| Formula | Symmetry | Case | Method | Remark | Result | lab value |
|---|---|---|---|---|---|---|
| PrCuSi | P63/mmc | neutral vacancy on the Si sublattice (VSi), Si-rich | r2SCAN meta-GGA | - | formation energy 2.7 eV | - |
| Ca2Pd6SiB | R-3m | - | r2SCAN meta-GGA | - | quadrupole coupling size (B) 0.059 MHz; highest NQR line (B) 0.029 MHz | - |
| NaSnGeCl5 | C2/c | - | r²SCAN+rVV10 | - | calculated least direct gap with spin-orbit coupling 2.84 eV | - |
| gray As | - | - | HSEsol | it relaxed far from the starting structure | calculated least direct gap 1.64 eV | As (Cmce): band gap = 0.29 eV (quoted from a scanning tunnelling study) |